Calculated properties

When LaCo$_2$Si (space group P6$_3$/mmc, no. 194) is calculated with DFT (r2SCAN), the calculated bandgap is 0.00 eV.

When TaCoGe (space group F-43m) is calculated with DFT (LDA), the calculated bandgap is 1.25 eV.

When Sr2MgPt3Zn4 (space group P-4m2) is calculated with DFT (r2SCAN), the calculated bandgap is 0.00 eV.

When CaPdF$_4$ (space group I4/mcm, no. 140) is calculated with DFT (r2SCAN), the calculated bandgap is 1.48 eV.

When KTlSr$_2$Br$_6$ (space group R3, no. 146) is calculated with hybrid DFT (HSE06), the calculated bandgap is 5.04 eV.

We ran hybrid DFT (HSE06) on chalcopyrite silver aluminium telluride and found that its calculated bandgap is 2.09 eV. Experiment gives it a band gap of 2.27 eV (300 K, room-temperature measurement quoted from Tell et al.).

When HfPtNiSi$_2$ (space group I-4m2, no. 119) is calculated with hybrid DFT (HSE06), the calculated bandgap is 0.00 eV.

We ran hybrid DFT (HSE06) on Ga4CO4 (space group I-4) (+1.5% uniaxial strain along [110], other dimensions held) and found that its calculated bandgap is 3.43 eV.

When Na₂ZnGeS₃Te (space group Cm, no. 8) (at the lattice parameters of Ag₂ZnGeS₃Te) is calculated with r²SCAN+SOC, the calculated bandgap is 1.34 eV.

When a film with its surfaces parallel to the (110) planes of PtAg (about 8 Å thick ({100} on the underlying cubic axes), with Cu for the outermost Ag) is calculated with hybrid DFT (HSE06), the calculated bandgap is 0.00 eV.

When tin(II) chloride fluoride (space group Pnma, no. 62) is calculated with rev-vdW-DF2, the calculated bandgap is 3.23 eV.

When SrCaPdO$_3$ (space group C2/m, no. 12) is calculated with hybrid DFT (HSE06), the calculated bandgap is 2.16 eV.